Within HSE06, GeO2 in P41212 is found to have a calculated direct gap Eg^dir of 5.43 eV. Measurements on GeO2 (rutile, P42/mnm) find a band gap of 4.6 eV.
B2NAs in P-4m2 (uniaxially strained by -1.5% along [110]) was studied in HSE06, where its calculated lowest direct bandgap equals 0.665 eV.
Within LDA, C15 RbBi2 (remark: doubtful) is found to have a N(E) within ~0.2 eV of EF of 0.295 states/eV per atom.
cubic Ca3AsN was studied in r2SCAN, where its V/N equals 21.3 A^3/atom. Experimentally, Ca3AsN (Pnma) has a volume of 21.45 Å³/atom (diffraction).
Within r2SCAN, C14 MoBe2 in P63/mmc is found to have a V/N of 10.4 A^3/atom.
Within r2SCAN, lanthanum copper phosphide (LaCuP2) in I4/mmm is found to have a formation energy of -0.99 eV atom⁻¹.
Within HSE06@PBE, cadmium chloride (CdCl2) in R-3m (at p = 1.5 GPa) is found to have a calculated lowest direct bandgap of 4.893 eV. Experiment gives CdCl2 (R-3m) at ambient pressure a band gap of 6.4 eV (single crystal, near-normal-incidence reflectance).
Within HSE06, strontium lutetium tantalum oxide (Sr2LuTaO6) in I4/m is found to have a calculated direct gap Eg^dir of 5.48 eV.
A sheet of β-InSe in P63/mmc (3 layers) was studied in PET-OMAD-S+D3(BJ) (machine-learned potential), where its cleavage energy Ecl equals 0.51 J/m2.
Within r2SCAN, scandium zirconium nitride (ScZrN2) in R-3m is found to have a modulus of rigidity of 174 GPa and a Young's modulus (Y) of 419 GPa.
Within PET-OMat-S (machine-learned potential), TiMoSi in P3m1 is found to have a frequency of the lowest Γ-point optical mode (negative values denote imaginary frequencies) of 155.1 cm-1.
Within r2SCAN+rVV10, Mg3PoSe2 in Cc is found to have a mass density of 4.19 g/cm³, an E_hull (compound itself excluded from the hull) of 36 meV/atom and a crystal binding energy relative to isolated atoms of 3.41 eV atom⁻¹.